First-principles data

- tetragonal MoSi2: BEEF-vdW, with its ensemble's spread formation energy per atom -0.47 eV per atom; vs measured: formation enthalpy = -132 kJ/mol (298 K, Knudsen effusion)
- LN-type ZnSnO3, zinc monovacancy, in the growth environment that most promotes this defect: r²SCAN with HSE06 band edges (remark: further charges may be stable) charge-state -2 formation energy (E_F at the VB maximum) 6.85 eV
- Cr2AlC in R3m: PBEsol incompressibility 201 GPa; vs measured: Cr2AlC (P63/mmc): bulk modulus = 138 GPa (polycrystal, ultrasonic speeds of sound)
- a-Si0.94Zr0.06O1.263N0.491: r²SCAN+rVV10 (remark: a learned potential made the glass) specific heat capacity in the harmonic approximation at 100 K 0.218 J/(g K), specific heat capacity in the harmonic approximation at 150 K 0.360 J/(g K), specific heat capacity in the harmonic approximation at 200 K 0.485 J/(g K), specific heat capacity in the harmonic approximation at 250 K 0.592 J/(g K), specific heat capacity in the harmonic approximation at room temperature 0.682 J/(g K), specific heat capacity in the harmonic approximation at 400 K 0.819 J/(g K)
- amorphous Si0.6Al0.4O0.72N0.72–GaN interface: r²SCAN with hybrid band edges (remark: a learned potential made the glass) VBO (GaN relative to Si0.6Al0.4O0.72N0.72) -0.159 eV
- tetragonal double perovskite Ba2HoTaO6, mobile holes (h⁺): r²SCAN with spin–orbit coupling thermoelectric power (TEP) at room temperature with doping of 1e+18 per cubic centimetre 773 μV K⁻¹, thermoelectric power (TEP) at room temperature with doping of 1e+19 per cubic centimetre 575 μV K⁻¹, thermoelectric power (TEP) at room temperature with doping of 1e+20 per cubic centimetre 377 μV K⁻¹, thermoelectric power (TEP) at room temperature with doping of 1e+21 per cubic centimetre 185 μV K⁻¹
- Sc5InN6 in P4/mmm, -3% biaxial strain parallel to (001): r²SCAN unit cell dimension a 3.109 Å, lattice parameter c 13.93 Å, density ρ 5.225 g/cm3, mean nearest-neighbour (NN) spacing 2.198 Å, min. N–1NN distance 2.198 Å, largest N–ligand distance in the first coordination shell 2.422 Å
- CH4 in I-43m, at a pressure of 1 GPa: PBEsol+D3(BJ) softest optical mode frequency at q = 0 (negative if unstable) 213.0 cm⁻¹
- ScZnSn in P63/mmc: r²SCAN imaginary part of the interband dielectric function at 0.5 eV 15, imaginary part of the interband dielectric function at 0.75 eV 21, imaginary part of the interband dielectric function at 1 eV 27, imaginary part of the interband dielectric function at 1.25 eV 28, imaginary part of the interband dielectric function at 1.5 eV 36, imaginary part of the interband dielectric function at 2 eV 23
- La8Mg2In in C2/m: r²SCAN hyperbolic window width 0.00 eV, mean imaginary part of the interband dielectric function from 800 to 2500 nm 50
- Ba3AcMn2O8 in Amm2: r²SCAN magnetic Curie temperature 307 K, mean-field critical temperature 502 K, paramagnetic Curie temperature θ_p 502 K
- EuMg2OsH8 in P-3m1: r²SCAN μ_0M 0.67 T
- PrB2O4Cl in P-1: r²SCAN frequency of the most intense IR-active phonon 1394 cm⁻¹, highest infrared intensity among the vibrational modes 2233 km/mol, total IR intensity 7105 km/mol, frequency of the highest polar LO mode 1574 cm⁻¹
- NaMg2RhH8 in P-3m1: r²SCAN shifted to the HSE06 gap refractive index at 589 nm (E ⊥ c) 2.03, refractive index along the c axis at 589 nm 1.94
- CsPa2S5 in Immm: r²SCAN+rVV10 minimum Pa–S interatomic distance 2.65 Å, minimum Cs–S interatomic distance 3.46 Å
- C8H7Br2NO in P21/c: r²SCAN+rVV10 minimum H–N interatomic distance 1.01 Å, minimum C–H interatomic distance 1.08 Å, minimum C–O interatomic distance 1.24 Å, minimum C–N interatomic distance 1.34 Å, shortest C–C distance 1.37 Å, minimum C–Br interatomic distance 1.89 Å
- crystalline PtRu on amorphous HfO2 with 2 O/nm² between them: r²SCAN (remark: a learned potential made the glass) metal work function after separation from the dielectric 5.696 eV, unrelaxed W_sep 1.588 J m-2
- YTl2GaI6 in R3, neutral interstitial hydrogen atom, 30-atom simulation cell: DSH (remark: doubtful) calculated maximum gap around the Fermi energy 1.856 eV
- Cr3FeNi12 in P4/mmm: r²SCAN with spin–orbit coupling spin part of the magnetisation 0.96 T
- NaTlPdF6 in P42nm: r²SCAN Pd-site μ_spin magnitude (incl. SOC) 1.41 μ_B
- Mo2IrCo in I4/mmm: PBEsol single-crystal elastic constant C33 507.0 GPa, single-crystal elastic constant C44 199.8 GPa, Γ-point frequency of the computational cell's topmost phonon branch 233.9 cm⁻¹, ν_VRH 0.286, aggregate compressional wave velocity V_P 6.173 km s⁻¹, speed of sound (shear waves, polycrystal) 3.379 km s⁻¹
- C21H28Cl6O3 in P1: r²SCAN+rVV10 electron DOS mass m_de 7.1 m0, conduction-band effective DOS at room temperature 4.7e+20 cm⁻³, energy separation to the next conduction band 0.28 eV, hole mass 27 m0, density of states effective mass of holes 12 m0, valence-band effective DOS at room temperature 1e+21 cm⁻³
- Rb2KTlBr6 in P21/c: r²SCAN+rVV10 average Bader volume of Rb 29.4 Å^3, average Bader volume of K 21.0 Å^3, average Bader volume of Tl 19.3 Å^3, average Bader volume of Br 42.7 Å^3
- Bi3Ni4ScO12(010) surface in P1: r²SCAN+U+rVV10 surface energy γ 1.08 J m-2
- Mg2HgZnSe4 in I-42m, holes: HSE06 with spin–orbit coupling thermoelectric power (TEP) at room temperature with doping of 1e+18 per cubic centimetre 535 μV K⁻¹, thermoelectric power (TEP) at room temperature with doping of 1e+19 per cubic centimetre 340 μV K⁻¹, thermoelectric power (TEP) at room temperature with doping of 1e+20 per cubic centimetre 162 μV K⁻¹, thermoelectric power (TEP) at room temperature with doping of 1e+21 per cubic centimetre 56 μV K⁻¹
- Hf2ON2 in P-3c1: HSE06 V/N 12.6 Å³ per atom
- CuZn2GaTe4 in I-42m: AMSET without the carriers' screening of phonons (r²SCAN's bands fitted to HSE06's, with spin-orbit coupling) μ_p at 600 K from AMSET 58 cm2/V·s, AMSET power factor S²σ at optimal hole doping at 600 K 19.5 μW/(cm K²), Seebeck coefficient calculated with AMSET at 600 K and a hole concentration of 10¹⁹ cm⁻³ 355 μV K⁻¹, figure of merit zT at 600 K and optimal hole doping, using an assumed value of κ_l 0.71, AMSET hole mobility along the second-best axis at 600 K 57 cm2/V·s, polar optical phonon scattering rate of holes in the pure crystal at 600 K 57.5 per ps
- BaRh2Si2 in I4/mmm: HSE06 calculated band gap 0.00 eV
- Fe6ZnAlC2 in R-3m, double counting: fixed, bands: r2scan, kelvin: 600: r²SCAN+DMFT at 600 K with a fixed double counting magnetic-ion contribution to the states at the poorer edge of the DMFT gap (0 if there is no gap or a wide band sets it) 0.00 %
- SrMn3HfN5 in Cmcm: r²SCAN V/N 12.8 Å³ per atom
- KNdS2 in R-3m, promethium dopant on a neodymium site, in the growth environment that most promotes this defect: r²SCAN+rVV10 with HSE06 band edges defect formation energy E^f for a mid-gap Fermi level -0.02 eV
- Ca2GdRuO6 in Pc: r²SCAN shifted to the HSE06 gap direct absorption onset at α = 1 μm⁻¹ 2.99 eV, calculated absorption onset energy minus bandgap 0.25 eV, direct absorption onset at α = 10 μm⁻¹ 3.07 eV, absorption coefficient at 589 nm from direct transitions 0.00 per μm, ideal solar conversion efficiency of a 0.5 micron thick PV cell without phonon-assisted absorption 4.3 %